Computed values

DFT-r2SCAN run on CsSrF3 (R-3c) finished: V/N = 21 Å3/atom
DFT-r2SCAN run on tetragonal RhMgCaH5 (P4/nmm) finished: V/N = 10 Å3/atom
DFT-HSE06 run on orthorhombic ZnGeS2 (Pnma) finished: theoretical E_g = 2.1 eV
DFT-PBE run on bcc Cr finished: elastic stiffness coefficient c44 = 99.97 GPa, Poisson's ratio from the Hill-averaged bulk and shear moduli = 0.292, speed of sound (longitudinal, polycrystalline) = 7.549 km s⁻¹, transverse acoustic velocity v_T in polycrystalline form = 4.094 km s⁻¹, elastic Debye temperature θ_D = 601.7 K [experimental value: C44 = 100.8 GPa (bcc, single crystal, 298 K, adiabatic), Poisson's ratio = 0.21 (polycrystal, 295 K), longitudinal speed of sound = 6.6 km/s (ultrasonic), transverse speed of sound = 4.005 km/s (polycrystal, 293 K), Debye temperature = 630 K (low-temperature value)]
DFT (LDA) run on monoclinic ordered SnS0.5Se0.5 (P21/m), 2D form, 1 layer finished: cleaving energy = 0.4 J/m2
DFT-PBE run on cubic BeW (Pm-3m) finished: density ρ = 13.22 g/cm3, E_hull (compound itself excluded from the hull) = 559 meV/atom, E_coh = 5.73 eV atom⁻¹, D(E_F) = 0.78 per eV per atom
DFT-PBE run on L12 Ni3Pt, neutral B_i defect, 32-atom cell, Ni-rich finished: defect formation energy = -0.1 eV
DFT-PBEsol run on orthorhombic WS3 (Imma) finished: formation energy from the elements = -0.3 eV atom⁻¹
DFT-r2SCAN run on hcp Zn finished: lowest Γ-point phonon frequency excluding acoustic modes (imaginary reported as negative) = 72.11 cm⁻¹
DFT-PBE run on VP2O7 (Fdd2) finished: V/N = 14 Å3/atom [experimental value: VP2O7 (P21): volume = 12.38 Å³/atom (diffraction)]
DFT-HSE06 run on CaZrNI3 (P21/c) finished: theoretical E_g = 2.3 eV
DFT-r2SCAN run on orthorhombic Fe4BaCsAs4 (Cmmm) finished: total magnetic moment per atom = 0.0 Bohr magnetons per atom